First-principles data

When Zn4As2Se (C2) is calculated with r²SCAN+rVV10, the volume is 20 Å³ per atom.
We ran PET-OMat-S (machine-learned potential) on PtCo4V2GeSi4 (I4mm) and found that its volume is 12 Å³ per atom.
When FePdAu (Cmcm) is calculated with r2SCAN meta-GGA, the volume is 15 Å³ per atom.
We ran r²SCAN+U on BaCuCm2O5 (P4/mbm) and found that its volume is 14 Å³ per atom.
We ran r2SCAN meta-GGA on CuPt2Ge4 (R-3m) and found that its volume is 17 Å³ per atom.
When tungstenite (tungsten(IV) sulfide) (P63/mmc) (uniaxially strained by +1% along [1-100]) is calculated with r²SCAN+D3(BJ), the volume is 18 Å³ per atom. Experiment gives unstrained WS2 (P63/mmc) a volume of 17.68 Å³/atom (diffraction).
We ran r2SCAN meta-GGA on Pt4Pd3Ta (I4/mmm) and found that its volume is 15 Å³ per atom.
We ran GGA-PBEsol on Ga4ScZr2HfSb4 (Imm2) and found that its volume is 21 Å³ per atom.
When C15H11ClN2O3 (P-1) is calculated with r²SCAN+rVV10, the volume is 10 Å³ per atom.
We ran r²SCAN+D3(BJ) on ScSb5Se3Te6 (Cm) and found that its volume is 31 Å³ per atom.
We ran GGA-PBEsol on Mn4Ce4SiGe3 (I4mm) (under an applied pressure of 5 GPa) and found that its volume is 18 Å³ per atom.
We ran r²SCAN+rVV10 on C6H9N7O3 (P-1) and found that its volume is 9 Å³ per atom. In the lab, it shows a volume of 9.78 Å³/atom (295 K, diffraction).
We ran r2SCAN meta-GGA on Hg3Nd4 (R-3) and found that its volume is 28 Å³ per atom.
We ran r2SCAN meta-GGA on HfAgSi (P-6m2) and found that its volume is 17 Å³ per atom.
We ran r2SCAN meta-GGA on SrSbF7 (P-1) and found that its volume is 15 Å³ per atom.
When Pt2IrFe3 (P4/mmm) is calculated with r2SCAN meta-GGA, the volume is 14 Å³ per atom.